When LiMnBO3 (P-6) is measured, the volume is 10.11 Å³/atom (diffraction). r2SCAN+U predicts that LiMnBO3 [Cc] has a cell volume per atom of 10 Å³/atom.

Experimentally, Na2O (Fm-3m) has a bulk modulus of 55.6 GPa (synchrotron powder X-ray diffraction in a diamond anvil cell). GGA-PBEsol predicts that Na2O [Fm-3m] has a bulk modulus B of 49 GPa.

As measured, unstrained ZnO (wurtzite, P63mc) has a band gap of 3.37 eV (bulk). HSE06@PBE gives wurtzite ZnO ((0001) plane strained biaxially by -2.4%, remaining dimensions unchanged) a calculated band gap of 2.7 eV.

HSE predicts that TiCaLi2O4 [I-42m] has a cell volume per atom of 11 Å³/atom.

GGA-PBE predicts that Al2Ga3BiN6 [P3m1] (with the lattice vectors of InGa3Al2N6) has a ⟨d_NN⟩ of 1.947 angstrom and a mean bond length between the Bi site and its 4 nearest neighbours of 2.310 angstrom.

GGA-PBE predicts that the (001) surface of HfTiO4 [C2/m] (21.6 Å film) has a surface electron affinity (EA) of 3.6 eV.

r²SCAN predicts that BeMnB [Pnma] has a ρ of 5.20 g/cm3, a cohesive energy (E_coh) of 4.74 eV atom⁻¹ and an electronic density of states at the Fermi level N(E_F) of 0.31 per eV per atom.

When CrKS2 (R-3m) is measured, the ordered moment is 3.04 μB (powder, for Cr, neutron diffraction). r²SCAN gives CrKS2 [Fd-3m] a maximum local magnetic moment of 2.95 Bohr magnetons, a μ_0M_s of 0.43 T and an E(lowest non-FM order) − E(FM) of 23 meV per magnetic atom.

GGA-PBEsol predicts that rock-salt YN [Fm-3m] has a Voigt–Reuss–Hill shear modulus of 128.7 GPa, a Young's modulus (Voigt–Reuss–Hill average) of 308.6 GPa, an elastic modulus C11 of 348.2 GPa, an elastic modulus C12 of 82.39 GPa, an elastic modulus C44 of 125.9 GPa and a Hill-averaged Poisson ratio of 0.199.

PET-MAD-S 1.6+D3(BJ) (machine-learned potential) gives CuAu-ordered Ga2PAs ((001) plane strained biaxially by +0.75%) a ΔE vs. the undeformed cell of 0.858 meV atom⁻¹ and an average in-plane stress (σ_xx + σ_yy)/2 (tensile > 0) of 0.857 GPa.

r2SCAN+rVV10 gives InTlRb2Br6 [Fm-3m] a m*_DOS,e of 0.77 mₑ, an electron effective mass in the lightest direction of 0.31 mₑ, an electron effective mass in the heaviest direction of 0.31 mₑ, a splitting between the lowest and next conduction bands at the conduction band minimum of 3.07 eV, a hole density-of-states effective mass of 2.01 mₑ and a lowest hole effective mass in any crystal direction of 0.58 mₑ.

an independent-particle absorption spectrum (r2SCAN, shifted to HSE06's gap) predicts that CdSe2C2N2 [P21/c] (gap: HSE06, wavelength: 589, thickness: 500) has a calculated energy of the absorption threshold above the fundamental gap of 0.14 eV and a polarization anisotropy of the absorption onset of 0.19 eV.